r2SCAN+rVV10 run on GaCrSe2 (R-3m, No. 166) finished: cell volume per atom = 20 A^3/atom
r2SCAN+rVV10 run on Li2Si4O9 (P2) finished: cell volume per atom = 14 A^3/atom
PET-OMat-S (machine-learned potential) run on B2 MgY finished: cell volume per atom = 27 A^3/atom; vs experiment: volume = 27.37 Å³/atom (diffraction)
LAK run on Ru3OsAl4 (Im-3m) finished: cell volume per atom = 14 A^3/atom
LDA run on K4Cl3F (Pm-3m) finished: cell volume per atom = 26 A^3/atom
r2SCAN+rVV10 run on LuUO4 (R-3m, No. 166) finished: cell volume per atom = 12 A^3/atom
r2SCAN run on MgZr5 (R3m, No. 160) finished: cell volume per atom = 23 A^3/atom
r2SCAN run on LuCo2Be3 (P6/mmm, No. 191) finished: cell volume per atom = 12 A^3/atom
r2SCAN run on LuAsO4 (I41/a) finished: cell volume per atom = 11 A^3/atom; vs experiment: LuAsO4 (I41/amd): volume = 12.53 Å³/atom (diffraction)
RPBE run on NiAs-type nickel(II) selenide finished: cell volume per atom = 16 A^3/atom; vs experiment: volume = 15.55 Å³/atom (diffraction)
r2SCAN+U run on VSbO5 (Cc, No. 9) finished: cell volume per atom = 11 A^3/atom
PBE run on IrPt3Si4 (Pm, No. 6), biaxially strained by +2.4% in the (010) plane finished: cell volume per atom = 15 A^3/atom
r2SCAN run on ScCoSi (Pnma, No. 62) finished: cell volume per atom = 14 A^3/atom
non-SCC DFTB (tight binding) run on cubic boron nitride, uniaxially strained by +3.6% along [001] finished: cell volume per atom = 7 A^3/atom; vs experiment: unstrained BN (F-43m): volume = 5.91 Å³/atom (diffraction)
r2SCAN+rVV10 run on Sb2O(SO4)2 (C2, No. 5) finished: cell volume per atom = 16 A^3/atom; vs experiment: Sb2O(SO4)2 (P41212): volume = 14.23 Å³/atom (diffraction)
r2SCAN run on LiMgPt2 (Imm2, No. 44) finished: cell volume per atom = 15 A^3/atom